DFT results

Q: What does r2SCAN+D4 give for Hg$_7$Br$_4$ (C2/m)?
A: The heat of formation is -0.30 eV atom⁻¹.

Task: estimate the r2SCAN+D4 result for Bi$_3$CdO$_5$I (P2$_1$) (remark: without LO-TO splitting).
Answer: highest Γ-point phonon frequency 545 cm⁻¹

Task: estimate the PBE result for the BaIr$_2$Si$_2$(001) surface (I4/mmm).
Answer: γ$_{surf}$ 0.77 J m-2

Q: What does PBEsol give for LiLaTi2O6 (R3)?
A: The density is 5.00 g/cm3.

Q: What does r2SCAN give for ZnHfO$_3$ (R$\bar{3}$)?
A: The density is 8.40 g/cm3, the decomposition energy (negative if stable) is 114 meV atom⁻¹ and the atomization energy per atom is 6.09 eV atom⁻¹.

Task: estimate the r2SCAN+rVV10 result for Hf$_4$HgC$_3$Bi$_2$ (P$\bar{3}$m1).
Answer: volume per atom 18.6 Å³ per atom

Task: estimate the DD-RSH-CAM with spin-orbit coupling result for Ca$_2$TeI$_2$ (R$\bar{3}$m).
Answer: calculated DD-RSH-CAM minimum direct gap minus fundamental gap 0.97 eV

Q: What does r2SCAN+rVV10 give for LiScBr$_4$ (P2)?
A: The calculated bandgap energy is 3.21 eV.

Task: estimate the PBEsol result for HfGeO$_4$ (hafnium germanate) (I4$_1$/a).
Answer: unit-cell parameter a 4.853 Å, c 10.48 Å, density 8.478 g/cm3, mean NN distance 1.838 Å and shortest interatomic distance 1.781 Å
Measurements on HfGeO4 (I41/a) find a = 4.849 Å (scheelite, X-ray diffraction).

Q: What does r2SCAN+rVV10 give for CdI2-type iron(II) bromide?
A: The density is 4.79 g/cm3, the decomposition energy (negative if stable) is -63 meV atom⁻¹ and the atomization energy per atom is 3.33 eV atom⁻¹.
In experiments on FeBr2 (P-3m1), the density is 4.636 g/cm³ (298 K) and the cohesive energy is 3.09 eV per atom (heats of formation).

Task: estimate the HSE06@PBE result for cubic boron arsenide (at 3 GPa).
Answer: calculated lowest direct bandgap 4.124 eV
When BAs (zinc blende, F-43m) at ambient pressure is measured, the smallest direct gap is 4.12 eV (300 K, spectroscopic ellipsometry).

Task: estimate the LDA result for rorisite (CaFCl) (P4/nmm).
Answer: calculated bandgap energy 5.33 eV

Task: estimate the PBE result for CsMn$_2$AsS (Cmcm).
Answer: density 4.70 g/cm3, decomposition energy (negative if stable) -12 meV atom⁻¹ and atomization energy per atom 3.53 eV atom⁻¹

Task: estimate the r2SCAN+rVV10 result for Co3O4 (P2/m).
Answer: volume per atom 9.3 Å³ per atom
Measurements on Co3O4 (Fd-3m) find a volume of 9.37 Å³/atom (diffraction).

Task: estimate the r2SCAN result for KMgBO$_3$ (C2/m).
Answer: optical permittivity ε$_{opt}$ 2.31

Q: What does PET-OMAD-S (machine-learned potential) give for rock-salt lead selenide?
A: The VRH Poisson's ratio is 0.303, the polycrystalline longitudinal elastic wave velocity v$_l$ is 3.027 km/s, the transverse sound velocity v$_t$ of the polycrystalline aggregate is 1.609 km/s and the θ$_D$ from elastic constants is 175.4 K.
Measurements on it find a Poisson's ratio of 0.291 (isotropic average of measured elastic constants), a longitudinal speed of sound of 3200 m/s (300 K, ultrasonic pulse-echo), a transverse speed of sound of 1750 m/s (300 K, ultrasonic pulse-echo) and a Debye temperature of 138 K (200 K, calorimetric).

Q: What does r2SCAN give for HfO2: monoclinic HfO2 with 1 Si and 2 H added, and 1 Hf and 1 O removed, in charge state −2, structure add84e?
A: The energy change from the start is -3.49 eV.

Task: estimate the r2SCAN+D4 result for C2O2N2S2 (C2/c) (anion: N).
Answer: ΔE$_{rxn}$ for hydrolytic decomposition yielding NH$_3$ -0.64 eV per H₂O

Q: What does SCAN give for Cd$_2$Zn$_3$S$_4$Se (R3m) (-1.2% biaxial strain in the (0001) plane)?
A: The calculated lowest direct bandgap is 1.192 eV.

Q: What does HSE06 give for SrHf(BO$_3$)$_2$ (P2$_1$/m)?
A: The calculated direct band gap is 5.87 eV.

Q: What does r2SCAN give for RbTaAs$_2$ (I$\bar{4}$2d)?
A: The heat of formation is -0.34 eV atom⁻¹.

Task: estimate the r2SCAN+U fit to orders result for AgNiF$_3$ (Pnma).
Answer: magnon bandwidth from energy mapping 50 meV, paramagnetic Curie temperature θ$_p$ by total-energy mapping of magnetic orders -201 K, spin-wave velocity (total-energy mapping) 17.4 km/s and mean-field Néel temperature T_N from energy mapping 194 K

Task: estimate the PBE result for MgF$_2$ (magnesium fluoride) (Imma) (started as Imma).
Answer: unit-cell parameter a 3.905 Å, unit cell dimension b 6.386 Å, c 8.961 Å, density 1.852 g/cm3, mean NN distance 1.923 Å and smallest separation between any magnesium atom and another atom 1.882 Å
In experiments on MgF2 (sellaite, P42/mnm), the density is 3.18 g/cm³.

Task: estimate the r2SCAN result for the LaPdSi$_3$(101) surface (I4mm).
Answer: γ$_{surf}$ 1.23 J m-2